First-principles data

compound & symmetry & case & theory & result & observed \\
\hline
Nb4CN3 & P3m1 & P3m1 atomic arrangement with 25% mixed pairs & r2SCAN & average DOS within approximately ±0.4 eV of the Fermi level 0.391 states/eV per atom; configurational energy (P-6m2 ordering taken as zero) -32.52 meV per atom & - \\
VCrO4 & Cc & - & r2SCAN+U+rVV10 & magnetic moment 0.50 μB/atom & - \\
CuSmO3 & Pnma & - & r2SCAN & volume 11.1 Å³ per atom & - \\
cubic ZrOS & - & - & PBEsol & cell parameter a 5.680 Å; theoretical density 5.049 g/cm^3; avg. NN distance r_NN 2.242 Å & a = 5.696 Å, density 4.87 g/cm³ (cubic) \\
B1 SrO & - & - & HSE06@PBE & computed band gap E_g 5.01 eV & band gap 6.0 eV \\
H2CdO2 & P-3m1 & - & PBE+D3(BJ) & volume 9.9 Å³ per atom & H2CdO2 (Cm): volume 9.85 Å³/atom (diffraction) \\
CoAuSe2Br4 & C2/c & - & r2SCAN+rVV10 & formation energy from the elements -0.27 eV per atom & - \\
ZnLi2Si4 & I-4 & - & r2SCAN & theoretical density 2.78 g/cm^3; E_hull (compound itself excluded from the hull) 75 meV per atom; atomisation energy per atom 3.44 eV per atom & - \\
ZrO2 & Pbcn & - & PBE & magnetic moment 0.00 μB/atom & - \\
InTl5S3 & P3 & - & r2SCAN+rVV10 & volume 29.1 Å³ per atom & - \\
ferrite (Fe) & - & - & r2SCAN & maximum local magnetic moment 2.81 μ_B; magnetization 2.62 T; abs((N_↑ − N_↓)/(N_↑ + N_↓)) at E_F 66 %; lowest energy among non-FM spin configurations, referenced to FM 365 meV per magnetic atom & ordered moment 2.2 μB (for Fe, polarized neutron diffraction), saturation magnetisation 2.154 T (approximate) \\
BaNaK3Sb2 & R3m & - & r2SCAN+rVV10 & theoretical density 3.28 g/cm^3; E_hull (compound itself excluded from the hull) 57 meV per atom; atomisation energy per atom 2.39 eV per atom & - \\